Simulation summary

formula; symmetry; case; experimental value; method; remark; result
cubic ScPdCuIn; F-43m, #216; -; -; DFT (r2SCAN); -; volume 17 Å³ per atom
monoclinic Y3Mg7; C2/m, #12; -; -; DFT (r2SCAN); -; "elastic constant (C11) 62.6 GPa; elastic constant (C12) 31.4 GPa; elastic constant (C13) 30.6 GPa; elastic constant (C22) 82.5 GPa; elastic constant (C23) 9.6 GPa; elastic constant (C33) 86.1 GPa"
A-type dysprosium oxide; -; -; "Dy2O3 (Ia-3): refractive index = 1.9757 (single crystal, at 589.3 nm, small-prism refractometry); Dy2O3 (phase not stated): electronic permittivity = 3.42 (optical-region permittivity, evaporated thin film, amorphous or polycrystalline)"; r²SCAN shifted to the HSE06 gap; -; "refractive index at long wavelengths 1.99; electronic permittivity 3.97; refractive index at 589 nm 2.02; birefringence at long wavelengths 0.038; birefringence at 589 nm 0.038; Abbe number 45"
trigonal Pb2(BO3)Br; P321, #150; point defect Se(Br), in the growth that favours it most; -; r²SCAN with HSE06 band edges; -; formation energy with Fermi level in mid gap 0.44 eV
orthorhombic Ba5PtAs2O; Cmc21, #36; -; -; r²SCAN+rVV10; -; formation energy -1.5 eV per atom
romarchite (tin monoxide); -; (In(Sn)–K(Sn)) defect complex; -; hybrid DFT (HSE06); -; "binding energy (positive if they attract) (In_Sn(-1) + K_Sn(-1) + 2 h⁺ → In_Sn–K_Sn(0)) 0.14 eV; binding energy (positive if they attract) (In_Sn(-1) + K_Sn(-1) → In_Sn–K_Sn(-2)) -0.13 eV"
rhombohedral AlSiTe; R-3m, #166; 2D sheet, 2 layers; -; rVV10; -; cleavage energy 0.3 J/m²
monoclinic Fe2(C2O4)(HPO4)2·4H2O; P21/c, #14; -; -; r²SCAN+U+rVV10; -; "energy above hull 23 meV/atom; density 2.57 g/cm³"
trigonal Cs3RbOs2O8; P-3m1, #164; -; -; hybrid DFT (HSE06); -; theoretical band gap 2.5 eV
TaCo4Ir; F-43m; -; -; r²SCAN + spin-orbit coupling; -; spin magnetisation 1.18 T
trigonal Sr2AlSn3; P3m1, #156; -; -; DFT (r2SCAN); -; formation energy -0.5 eV per atom
Fe2TiIn; P4/mmm; -; -; DFT (r2SCAN); -; "mean Bader charge (Fe) -0.45 e; mean Bader charge (Ti) 1.21 e; mean Bader charge (In) -0.32 e"
monoclinic Na3Tm2InSe6; C2/m, #12; point defect v(Se), site 8j at 0.24 0.34 0.73; -; r²SCAN+rVV10 with HSE06 band edges; further charges may be stable; "zero phonon line (hole capture at charge 0) 1.11 eV; classical barrier to nonradiative capture (hole capture at charge 0) 0.00 eV"
orthorhombic Ba2MgUTe5; Cmc21, #36; -; -; r²SCAN+rVV10; -; formation energy -1.5 eV per atom
monoclinic tetraphosphorus pentasulfide; P21, #4; -; formation enthalpy = -72.8 kcal/mol (298 K); optB86b-vdW; doubtful: it includes the strain energy of another functional's geometry; formation energy -0.2 eV per atom
Ni4BP; P4/mmm; -; -; DFT (r2SCAN); -; "unscreened plasma energy of free electrons 5.77 eV; least unscreened plasma energy over polarisations 5.24 eV; lowest plasmon 19.27 eV; plasmonic quality −ε1/ε2 at 633 nm 0.29; sunlight absorbed by an opaque piece 37 %; daylight through a 10 nm film 31 %"
tetragonal CaCo2Ga2; I4/mmm, #139; -; -; DFT (r2SCAN); -; states at the Fermi level 0.25 per eV per atom
Ca2IrNi; R3m; on the lattice of Sr2IrNi; -; rVV10; -; lowest optical phonon at the zone centre (negative if imaginary) 116.1 cm⁻¹
CaTiTeO6; P312; -; -; DFT (r2SCAN); -; "mean Bader basin volume (Ca) 12.4 Å³; mean Bader basin volume (Ti) 6.8 Å³; mean Bader basin volume (Te) 8.4 Å³; mean Bader basin volume (O) 14.6 Å³"
rhombohedral MgSb2Te4; R-3m, #166; -; -; r²SCAN+rVV10; -; "gap slope with pressure -132 meV/GPa; theoretical gap slope with log volume 4.09 eV; theoretical least direct gap slope with log volume 4.09 eV; hydrostatic bulk modulus 31.0 GPa"
tetragonal Ag2ZnSiTe4; I-4, #82; -; -; hybrid DFT (HSE06); -; theoretical band gap 1.5 eV
cubic strontium manganite; -; -; -; r²SCAN+U; -; "mean phonon frequency (Sr) 149 cm-1; mean phonon frequency (Mn) 311 cm-1; mean phonon frequency (O) 392 cm-1"
L21 Co2FeSi(100)/tetragonal BaTiO3(100) interface, fit 2; -; -; -; r²SCAN+rVV10; -; "shortest distance across 1.90 Å; interface dipole -0.746 eV"
Hf4AuC2As; P-6m2; -; -; DFT (r2SCAN); -; "width of hyperbolic range 0.05 eV; mean interband ε2 from 800 to 2500 nm 37"